DFT results

crystal, symmetry, functional, remark, result, experiment
Na6Cl5F, C2/m, HSE, -, computed minimum direct energy gap 6.34 eV; computed band gap with SOC 6.31 eV, -
SrPb2Sn3Te6 (strontium lead tin telluride), C2/m, r2SCAN+rVV10, -, computed minimum direct energy gap 0.94 eV; computed band gap with SOC 0.42 eV, -
Rb3CeF6 (rubidium cerium fluoride), Fm-3m, HSE, -, computed minimum direct energy gap 2.76 eV, -
Ag3GeRbS4, P2_1/m, HSE, -, computed minimum direct energy gap 2.31 eV; computed band gap with SOC 2.26 eV, -
ramsdellite TiO2, Pnma, HSE, -, computed minimum direct energy gap 4.28 eV; theoretical density 3.89 g/cm³; ΔE vs. competing phases 62 meV/atom, "density = 3.87 g/cm³ (TiO2-R (ramsdellite)); TiO2 (anatase, I41/amd): smallest direct gap = 3.5 eV"
Ag2ScAlSe4 (silver scandium aluminum selenide), Pmn2_1, HSE, -, computed minimum direct energy gap 2.70 eV; computed band gap with SOC 2.65 eV, -
orthorhombic SiP, Cmc21, r2SCAN0, -, computed minimum direct energy gap 3.05 eV, band gap = 1.71 eV
Rb3HI2, P-3m1, HSE, -, computed minimum direct energy gap 4.53 eV; computed band gap with SOC 4.31 eV; computed smallest direct gap including spin–orbit coupling (SOC) 4.46 eV, -
Cs3SrMn2Cl9 (cesium strontium manganese chloride), P-3m1, HSE, -, computed minimum direct energy gap 5.86 eV, -
CrVO4-type indium orthophosphate, -, HSE, -, computed minimum direct energy gap 4.95 eV; computed band gap with SOC 4.70 eV, band gap = 4.5 eV (orthorhombic)
I6KMnSb, P312, HSE, -, computed minimum direct energy gap 3.04 eV; computed band gap with SOC 2.65 eV, -
ISSc, Pmmn, rVV10, it relaxed far from the starting structure, computed minimum direct energy gap 1.64 eV, -
BaTi2O5, C2, HSE, -, computed minimum direct energy gap 4.21 eV, -
Ge2HgO8Ra3, P-3m1, HSE, -, computed minimum direct energy gap 3.46 eV; computed band gap with SOC 3.20 eV; computed smallest direct gap including spin–orbit coupling (SOC) 3.41 eV, -
B3Ca4O10Yb, Cm, HSE, -, computed minimum direct energy gap 4.77 eV, -
Zn2CoBr6 (zinc cobalt bromide), Ibam, HSE, -, computed minimum direct energy gap 4.24 eV, -